Bi3Al2Te3I3Br6 (Cm) by r²SCAN+D4 => formation energy -0.8 eV per atom
hexagonal lanthanum(III) oxide, under an applied pressure of 10 GPa by PET-MAD-S 1.6 (machine-learned potential) => average κ_L at 300 K 10.77 W/m-K, basal-plane (⊥ c) lattice thermal conductivity at T = 300 K 10.85 W/m-K, c-axis phonon thermal conductivity κ_ph at T = 300 K 10.63 W/m-K, isotopically pure lattice thermal conductivity κ_pure at 300 K, averaged over x, y and z 10.78 W/m-K
Pb₂La₂O₇ (#36) by DD-r²SCANH with spin-orbit coupling => calculated band gap E_g 2.3 eV
CsCl-type ruthenium monosilicide (#221) by WC (remark: doubtful) => density of states within about 0.2 eV of the Fermi energy 0.116 states/eV per atom
CrIrPtBe (P4mm) by PBEsol => crystallographic density D_x 15.43 g cm⁻³, Fermi-level density of states 0.56 per eV per atom
zinc blende cadmium(II) sulfide (#216) by PET-MAD-S 1.6 (machine-learned potential) => atomic volume 25 Å^3/atom; vs measured: volume 24.81 Å³/atom (diffraction)
LuAgSe₂ (#164) by HSE06 => calculated band gap E_g 2.0 eV
LiGa2Al2 (I4/mmm), wavelength: 250, thickness: 10 by PBEsol, for the best-conducting or the mean polarisation (remark: above a zero of ε1 at 1.36 eV that is too damped to count) => ħω_p of the lowest plasmon (most conductive polarisation or polarisation average) 13.39 eV
TaRh₃H (#221) by PBE => formation energy -0.5 eV per atom
VTaNbC₃ (#156) by LDA => density of states within about 0.2 eV of the Fermi energy 0.404 states/eV per atom
BaSrOSe (#123) by HSE06@PBE => calculated band gap E_g 3.2 eV
Al₅P₄As (#82) by PBE => static dielectric constant 11
Pd₅AgSe (#123) by r²SCAN, from the optical spectrum => intraband plasma energy ħω_p 4.60 eV
Ti₃SiC₂ (titanium silicocarbide) (#194) by anisotropic Eliashberg theory in PBEsol => T_c (aniso. Eliashberg) 0.0 K
LuCBr (#12) by r²SCAN+rVV10 => formation energy -1.2 eV per atom
LuBe₂Si₂ (#139) by r2SCAN => atomic volume 14 Å^3/atom
Pd₅CdP (#123) by PBEsol => ρ_ph(300 K) along the most conductive axis 9.59 uOhm cm, maximum-to-minimum directional resistivity ratio 1.19, resistivity due to phonon scattering at 77 K, calculated with Ziman's formula 1.78 uOhm cm, phonon-limited TCR at 300 K 0.36 % per K, electron momentum relaxation time at 300 K (Drude model) 22.1 fs, DFT-PBEsol intraband plasma frequency 4.54 eV
MgZn₂O₃ (#156) by rigid-ion Morse (force field) => atomic volume 12 Å^3/atom
L12 YPt₃ (#221) by r2SCAN => average band velocity magnitude at E_F 4.285 10⁵ m/s, G_Hill 78.24 GPa, Young's modulus (Voigt–Reuss–Hill average) 205.8 GPa, elastic stiffness constant C11 264.0 GPa, elastic stiffness constant C12 146.3 GPa, elastic stiffness constant C44 94.71 GPa
AuInSn2 (P4mm), +1% biaxial strain in the (001) plane by PBEsol => calculated band gap E_g 0.0 eV
hexagonal diamond elemental silicon, -3% biaxial strain parallel to (101̄0) by B3LYP (remark: doubtful: the step to a band edge, which was taken from another method's bands, may not hold here) => calculated smallest direct gap 1.855 eV; vs measured: unstrained Si (diamond, Fd-3m): smallest direct gap 3.4 eV (approximate)
MnPt₂N (#139) by PBE => maximum on-site magnetic moment 2.65 μB, magnetisation μ_0M 0.73 T, absolute spin polarisation at the Fermi level 6 %, E(lowest non-FM order) − E(FM) 43 meV per magnetic atom
YZrRe₄ (#164) by PBE => crystallographic density D_x 14.10 g cm⁻³, formation energy ΔE_cp relative to the most competing phases 8 meV/atom, cohesive energy 7.24 eV per atom, Fermi-level density of states 1.01 per eV per atom
Cs₂NiO₂ (#166) by r2SCAN => formation energy -1.3 eV per atom
Hf₂Si₂PBr (#99) by PBE => B_0 80 GPa
CuRu₃ (#123) by PBE (remark: without LO-TO splitting) => top zone-centre optical mode 229 cm^-1
VO (vanadium(II) oxide) (#12) by r2SCAN => maximum on-site magnetic moment 2.02 μB, magnetisation μ_0M 0.00 T, E(lowest non-FM order) − E(FM) -448 meV per magnetic atom
Eu₂IBrF₂ (#99) by BEEF-vdW => crystallographic density D_x 5.60 g cm⁻³
Nb₂S₃Cl₄ (#1) by r²SCAN+rVV10 => formation energy -1.4 eV per atom
A15 Cr₃Ge by PBEsol => electron-phonon-coupling-weighted log-average phonon energy 29.6 meV, clean-limit London penetration depth 50 nm, clean-limit coherence length 567 nm, λ × mean-squared phonon energy 399 meV²
Ba4FeO5 (P1) by r²SCAN+U (remark: the magnetic order is undecided) => net magnetic moment μ 0.0 μB per atom
Ba2BeH6 (Fm-3m) by r²SCANh => calculated band gap E_g 3.3 eV